La2Ir2Cu (Immm); r²SCAN; superconducting gap 0.25 meV; gap spread 79 %; London penetration depth 62 nm; coherence length 250 nm; Sommerfeld coefficient with phonon enhancement 11 mJ/(K² mol of formula units); states of both spins at Fermi level 0.56 per eV per atom
ZnInMoF6 (P312); HSE06; calculated band gap 3.89 eV
Y3InO (Pm-3m), Cd on the In site (CdIn), 1 in 8; WC (remark: doubtful: it includes the strain energy of another functional's geometry); substitution energy 0.36 eV
Nd(SO4)(OH) (neodymium sulfate hydroxide) (P2_1/c), native O interstitial (O(i)); r2SCAN with HSE06 band edges (remark: 4f levels left out); transition level above valence band (-1/-2) 3.51 eV; transition level below conduction band (-1/-2) 3.87 eV
Li2ScUS4 (P2/m); r²SCAN; sizes of spin moments (with spin-orbit coupling, U) 2.22 μB; net spin moment (with spin-orbit coupling) 2.87 μB per formula unit
V3B8 (C2/m), (11-3) facet; GGA-PBEsol; surface energy 2.80 J/m2
NaNp2S3 (Immm); r²SCAN; magnetisation 0.72 T; spin polarisation at Fermi level 49 %
La2PtSe (R-3m); r2SCAN+rVV10; absorption of a small sphere in water (400 to 700 nm) 11 μm²/μm³; absorption of a small sphere in water (700 to 1350 nm) 14 μm²/μm³
NH4NbO(C2O4)2·4H2O (P2_1/m); r2SCAN+rVV10; energy above hull 43 meV/atom; cohesive energy 4.70 eV/atom; density 2.27 g/cm³
cubic perovskite potassium metatantalate, started as P4mm; HSE06; calculated band gap 3.09 eV; vs lab value: band gap 3.5 eV (powder, diffuse reflectance)
BaSrMg2Si2 (P4mm); r²SCAN (remark: may be too low, without LO-TO splitting); highest phonon frequency 310 cm-1
BiInTeS2 (P2_1/m); r2SCAN shifted to the HSE06 gap+SOC; refractive index at 589 nm (at 25° from c) 3.97; refractive index at 589 nm (at 19° from a) 4.69; refractive index at 589 nm (along b) 4.68